Computed values

orthorhombic Hf3AlN(001) on orthorhombic LaYO3(100) by r2SCAN+rVV10 (remark: this method failed a lab check: work of separation) -> work of separation 2.05 J/m²
Ir7Sn (Fm-3m) by HSE06 -> computed band gap 0.00 eV
full-Heusler SnNi2Hf (#225) by HSE06 -> computed band gap 0.00 eV [expt.: band gap 0 eV (Heusler, a metal, no gap)]
Li3Sb (Fm-3m) by r²SCAN -> electron Frohlich coupling 0.859, electron polaron binding 28 meV, electron polaron mass 0.41 m_e, hole Frohlich coupling 1.16, hole polaron binding 38 meV, mean longitudinal polar phonon 33 meV
AlGa2N3 (#44) by r²SCAN -> formation energy -0.97 eV per atom
Ga2Ru2YLa (#164) by r²SCAN -> permittivity at 633 nm (ε1) -8.6, permittivity at 633 nm (ε2) 25
Bi2EuCaCs2 (#115) by HSE06 -> computed band gap 1.49 eV
K2P2O5F2 (#15) by r²SCAN -> mean electron effective mass 0.57 electron masses
C4H8MnN2O6 (#15) by r2SCAN+U+rVV10 -> volume 9.7 Å³ per atom [expt.: volume 10.30 Å³/atom (110 K, diffraction)]
SnIr2LaP (#129) by r²SCAN -> interband ε2 (0.5 eV) 33, interband ε2 (0.75 eV) 26, interband ε2 (1 eV) 27, interband ε2 (1.25 eV) 25, interband ε2 (1.5 eV) 17, interband ε2 (2 eV) 13
LuH2O2Cl(010) surface (#11), 3.5 Å thick by SCAN+rVV10 -> surface ionization energy 6.95 eV
Mo7Ca8Ba8TeF56 (#1) by r2SCAN+U -> density 4.49 g/cm³, energy above competing phases 55 meV/atom
tetragonal MoO2(101) on orthorhombic InGaN2(010) [wurtzite (10-10)] by r2SCAN+rVV10 -> shortest distance across 1.84 Å, interface dipole -0.58 eV
Y(SeO3)F (P-1) by r²SCAN -> hydrostatic bulk modulus 24.4 GPa
Ga2MgBa2P4 (#12) by r²SCAN -> mean Bader charge (Ba) 1.35 e, mean Bader charge (Mg) 1.65 e, mean Bader charge (Ga) 0.81 e, mean Bader charge (P) -1.49 e
C10H18O4Pb (#2) by r2SCAN+rVV10 -> field gradient Vzz (Pb) -24.5 ×10²¹ V/m², field gradient's asymmetry (Pb) 0.41
Pt3MnBa2Sb4 (#115) by r2SCAN+rVV10 -> magnetisation 0.20 T, spin polarisation at Fermi level 9 %
zircon-type NbBO4(100) on hexagonal CuScO2(10-10) by r2SCAN+rVV10 -> work of separation 1.41 J/m², shortest distance across 1.82 Å, interface dipole 1.61 eV
FeMo4B3 (#140) by r²SCAN -> largest atomic moment 2.31 μB, magnetisation 0.00 T, size of the spin polarisation at Fermi level 0.00 %, lead of parallel spins over the best other order -29 meV per magnetic atom
Ca5SrSe6 (#12), at a temperature of 600 K by r2SCAN+rVV10 -> cubic forces at classical thermal displacements percent of harmonic 26, four phonon percent of heat carrying phonons scattering 16
GaRb2F5 (#123) by r²SCAN -> volume 18.7 Å³ per atom
PbSe3 (#11) by r2SCAN+rVV10 -> mean Bader charge (Pb) 0.88 e, mean Bader charge (Se) -0.29 e
rhombohedral perovskite NbKO3, +2% biaxial strain parallel to (0001) by PBEsol -> volume 13.2 Å³ per atom [expt.: unstrained NbKO3 (P4mm): volume 12.98 Å³/atom (diffraction)]
La3WO9B (#173) by r²SCAN -> rms displacement at 298 K (La, c) 0.079 Å, rms displacement at 298 K (La, perpendicular to c) 0.076 Å, rms displacement at 298 K (W, c) 0.067 Å, rms displacement at 298 K (W, perpendicular to c) 0.065 Å, rms displacement at 298 K (B, c) 0.083 Å, rms displacement at 298 K (B, perpendicular to c) 0.080 Å
MnCl2·H2O (Pnma) by r2SCAN+U+rVV10 -> mean electron effective mass 2.30 electron masses
Bi3Sn3Ca2 (#189) by r2SCAN+rVV10 -> volume 29.9 Å³ per atom
SnMg2GeN4 (#31), plane: (1 0 0), donors: 10, acceptors: 10, bias: 0.6, permittivity: 11.7 by HSE06 with spin-orbit coupling, on the junction's k-mesh -> computed band gap of the junction's crystal, with spin-orbit coupling 2.73 eV
SnAl3Ga2Ba5 (#187) by r²SCAN -> field gradient Vzz (Ga) -2.39 ×10²¹ V/m², field gradient's asymmetry (Ga) 0.00, quadrupole coupling size (Ga) 9.88 MHz, highest NQR line (Ga) 4.94 MHz, field gradient Vzz (Al) -1.10 ×10²¹ V/m², field gradient's asymmetry (Al) 0.58
ThLi2Rb2O4 (#12) by r2SCAN shifted to the HSE06 gap -> onset of direct absorption at 1 per μm 5.70 eV, computed onset above band gap 0.58 eV, onset of direct absorption at 10 per μm 6.35 eV, direct absorption at 589 nm 0.00 per μm, efficiency of an ideal solar cell 0.5 μm thick by direct absorption 0.0 %
Al2SiTe (#122), gap: HSE06, wavelength: 589, thickness: 500 by r2SCAN with independent particles and HSE06's gap, where absorption reaches 1 per μm (remark: 0.93 eV above the gap) -> photon energy at which absorption reaches 1 per μm 2.52 eV
IrTaSi (#216), -1.5% biaxial strain parallel to (001) by DD-r2SCANH -> computed smallest direct gap 1.873 eV
K3Ni2F7 (I4/mmm), Se substituting for F (site 3 of 3), 1 in 14 by r2SCAN0 (remark: not the ground state) -> computed gap between filled and empty levels 2.434 eV, net spin moment of the cell 9 μB, largest spin moment on one atom 1.824 μB